Calculated properties

| Formula | Space group | System | experimental value | Theory | Remark | Result |
|---|---|---|---|---|---|---|
| LaPtRh | #74 | - | - | r2SCAN meta-GGA | - | stiffness coefficient c44 63.8 GPa; stiffness coefficient c55 63.4 GPa; stiffness coefficient c66 39.2 GPa |
| C5Nb5Zr | #12 | - | - | r2SCAN meta-GGA | - | enthalpy of formation -0.71 eV atom⁻¹ |
| O3VZn | #63 | at T = 300 K | - | r2SCAN+U | - | third-order force as a percentage of the second-order force for classical thermal displacements 15; Γ_4ph as a percentage of Γ_total for heat-carrying phonons 19; 100 × κC/(κP + κC) 6 |
| amorphous 47.2Ta2O5–15.4Bi2O3–26TiO2–11.4BaO (mol%) | - | - | - | r2SCAN+rVV10 | a learned potential made the glass | ρ 7.30 g/cm3 |
| Pd3SiZn3 | #166 | - | - | r2SCAN meta-GGA | - | minimum palladium–silicon bond distance d_min 2.56 angstrom; minimum palladium–zinc bond distance d_min 2.56 angstrom |
| germanium oxide | #33 | [100] axis strained uniaxially by -0.5% | unstrained GeO2 (P42/mnm): electronic permittivity 4.1 (in the basal plane); unstrained GeO2 (amorphous): refractive index 1.607 (at 589 nm) | r2SCAN meta-GGA | - | frequency of the lowest Γ-point optical mode (negative values denote imaginary frequencies) 87.23 cm⁻¹; mean electronic dielectric constant ε∞ 2.692; orientationally averaged refractive index in the long-wavelength limit 1.641 |
| ClIn5S5 | #11 | - | - | r2SCAN shifted to the HSE06 gap | - | theoretical absorption onset energy minus bandgap 0.14 eV; direct optical absorption onset E_onset at 10 μm⁻¹ 3.02 eV; coefficient of direct absorption for 589 nm light 0.99 per μm; ideal solar conversion efficiency of a 0.5 micron thick PV cell without phonon-assisted absorption 16.7 % |
| As2BiH3Sr3Zn3 | #146 | under an applied pressure of 10 GPa | - | mBEEF | - | theoretical band gap 1.38 eV |
| CsKNa2Te2 | P-3m1 | - | - | r2SCAN-L | - | CBM effective mass 0.25 m_0 |
| AsCa2Pd2 | #71 | - | - | r2SCAN meta-GGA | - | Drude plasma energy ħΩ_p 3.69 eV; rms band velocity at the Fermi level 6.98 ×10⁵ m/s; ρλ 27.0 ×10⁻¹⁶ Ω m²; ħω_p,min 0.41 eV; largest principal value of ωp 6.01 eV; resistivity scaling figure of merit ρλ for the best axis 10.8 ×10⁻¹⁶ Ω m² |
| F6FrTiV | #74 | - | - | r2SCAN+U | has imaginary modes; without LO-TO splitting | highest-frequency Γ mode without LO–TO splitting 546 cm⁻¹ |
| Co2Cu6NiPt7 | #1 | - | - | HSE06 hybrid DFT | - | DOS near EF (about ±0.4 eV) 0.332 states/eV per atom; spin polarization near EF -18.27 %; maximum spin magnetic moment on a single atom 2.354 μ_B |
| erbium monosilicate | #14 | at T = 300 K | Er2SiO5 (C2/c): thermal conductivity 2.7 W/(m K) (polycrystal, 295 K, approximate measured value quoted from Tian 2016), thermal conductivity 1.3 W/(m K) (polycrystal, 295 K, hot disk) | r2SCAN meta-GGA | - | phononic part of the thermal conductivity for heat flow along the crystallographic a axis 2.2 W/m·K; b-axis lattice thermal conductivity 3.1 W/m·K; κL along c 3.3 W/m·K |
| rhombohedral bismuth iodide | - | holes | - | r2SCAN+SOC | - | Seebeck coefficient at 300 K and a carrier concentration of 1e+18 cm⁻³ 673 μV/K; Seebeck coefficient at 300 K and a carrier concentration of 1e+19 cm⁻³ 475 μV/K; Seebeck coefficient at 300 K and a carrier concentration of 1e+20 cm⁻³ 278 μV/K; Seebeck coefficient at 300 K and a carrier concentration of 1e+21 cm⁻³ 86 μV/K |
| Bi3Ge3Y10 | #189 | - | - | r2SCAN meta-GGA | - | interband ε2 at 3 eV 14; interband ε2 at 5 eV 10 |
| GeSSe3Zr | #36 | - | - | r2SCAN+rVV10 | - | convex hull distance ΔE_hull 52 meV/atom; energy of cohesion 4.48 eV atom⁻¹; mass density 4.99 g/cm3 |